Simulation summary

At the r2SCAN + SOC level, Ti3Co2Ir (P4/mmm) shows a spin magnetization μ₀M of 0.35 T. According to r2SCAN+U, BiMn2O5 (Pbam) has an effective hole mass parallel to b of 1.3 m_e and a m_h* along c of 7.2 m_e. According to LDA, ScCuSSe (P3m1, #156) has a harmonic mean of the directional hole effective masses of 0.370 m_e. According to r²SCAN, CaPt5P (P4/mmm, #123) (remark: metallic, and in good metals electrons carry most of the heat) has a Pugh's ratio B/G of 3.06, a longitudinal wave velocity of 4.19 km s⁻¹, a transverse elastic wave velocity v_t of 2.00 km s⁻¹, an average sound speed v_avg of 2.25 km s⁻¹, a Debye temperature of 265 K and a minimum lattice thermal conductivity κ_min of 0.71 W m-1 K-1. According to r2SCAN+D4, AuCl3 (P21/c, #14) has a V/N of 26.5 Å³ per atom. In the lab, it shows a volume of 26.81 Å³/atom (diffraction). According to r²SCAN, Pd13Te2 (P-1) has an occupation n_4d per Pd atom of 9.3, a normalized first moment of the occupied Pd 4d projected density of states about E_F of -2.50 eV, an occupation n_5s per Te atom of 1.7, a normalized first moment of the occupied Te 5s projected density of states about E_F of -12.43 eV, an occupation n_5p per Te atom of 3.7 and a normalized first moment of the occupied Te 5p projected density of states about E_F of -5.44 eV. According to PET-OMat-S (machine-learned potential), the (001) surface of MnCo4Ge6 (I-42m) (4.3 Å film) has a specific surface energy of 1.48 J m-2. According to HSE06, Au2B (Pnnm, #58) (at the lattice parameters of Pt2B) (remark: without LO-TO splitting) has an ω_max(Γ) of 578 1/cm. At the r²SCAN level, La4As2O4S5 (P1, #1) shows a Pugh's ratio B/G of 2.62, a longitudinal wave velocity of 4.18 km s⁻¹, a transverse elastic wave velocity v_t of 2.10 km s⁻¹, an average sound speed v_avg of 2.36 km s⁻¹, a Debye temperature of 254 K and a minimum lattice thermal conductivity κ_min of 0.61 W m-1 K-1. At the r²SCAN level, La2Ir4GeAs3 (P-4m2) shows a real permittivity ε′ at 633 nm of 3.4 and an imaginary part of the dielectric function at 633 nm of 15. According to HSE06, Ba2Ca3Sb4 (P21/c, #14) has a computed E_gap of 0.99 eV. According to r2SCAN + SOC, Ca3SbP (C2/m, #12) has a spin splitting of the valence band of 0.00 meV, a spin-splitting coefficient α_VB of 0.00 eV Å, a spin splitting Δ_CB of 0.00 meV and a SOC-induced spin-splitting parameter α (conduction band) of 0.00 eV Å. According to r²SCAN, α-HfW2O8 has a cohesive energy E_c including the spin-orbit interaction of 6.66 eV/atom. At the r2SCAN with HSE06 band edges level, 4H-SiC(0001) contacted by HfRu (remark: this method failed its lab check) shows an n-type SBH of 1.75 eV and a p-type SBH of 1.39 eV. At the r²SCAN level, Pt2SnSb (Pmma) shows an imaginary part of the dielectric constant due to interband transitions at 0.5 eV of 69, an imaginary part of the dielectric constant due to interband transitions at 0.75 eV of 46, an imaginary part of the dielectric constant due to interband transitions at 1 eV of 33, an imaginary part of the dielectric constant due to interband transitions at 1.25 eV of 31, an imaginary part of the dielectric constant due to interband transitions at 1.5 eV of 25 and an imaginary part of the dielectric constant due to interband transitions at 2 eV of 15. According to HSE06 + SOC, hole transport in Ba2GeAs2 (P21/c, #14) has a (PF/τ)_max (300 K, abs(S) ≥ 100 μV/K) of 4.6 ×10¹⁰ W/(m K² s). According to r2SCAN+rVV10, GeSF2 (Pnna, #52) has an energy above the convex hull of 31 meV per atom, a cohesive energy of the solid of 3.96 eV/atom and a crystallographic density D_x of 3.24 g cm⁻³. According to r²SCAN, Mg2ZrRh2 (Cmmm, #65) has a resistivity–mean free path product along the worst axis of 33.4 ×10⁻¹⁶ Ω m². At the r2SCAN+U shifted to the HSE06 gap level, CdVO3 (Pnma) shows a n_a(589 nm) of 2.08, an index of refraction along b at a wavelength of 589 nm of 2.05 and a RI at 589 nm (along c) of 2.21. According to r2SCAN+rVV10, C16H6O10Ti2 (I4122, #98) (T = 300 K) has an intragranular κ_lat along the a axis (grain size 100 nm) of 0.61 W m-1 K-1 and a lattice thermal conductivity κ_L of an individual 100 nm crystallite along the b axis of 0.61 W m-1 K-1. At the PET-OMAD-S+D3(BJ) (machine-learned potential) level, InSeH (Pm) (remark: doubtful: it relaxed to a cell whose proportions differ from the given one's by over 8%) shows a V/N of 21.7 Å³ per atom. According to AM05, BaCoC2O6 (R-3m, #166) (FM) has a magnetic moment per atom of 0.30 μ_B/atom. At the N12 level, CsK2I3 (P-3m1, #164) shows a C13 of 7.40 GPa, a C33 of 14.44 GPa, a C44 of 7.52 GPa, a Poisson's ratio from the Hill-averaged bulk and shear moduli of 0.274, a polycrystalline P-wave velocity of 2.220 km s⁻¹ and a polycrystalline transverse sound velocity of 1.239 km s⁻¹. According to r²SCAN, tetragonal Nb5Ge3 has a superconducting gap Δ of 0.090 meV, a London penetration length of 63 nm, a coherence length in the superconducting state of 760 nm, an electronic heat capacity coefficient renormalised by electron-phonon coupling of 11 mJ/(K² mol of formula units), a Fermi-level density of states g(E_F) summed over spin of 0.42 per eV per atom and a ħΩ_p of 3.7 eV.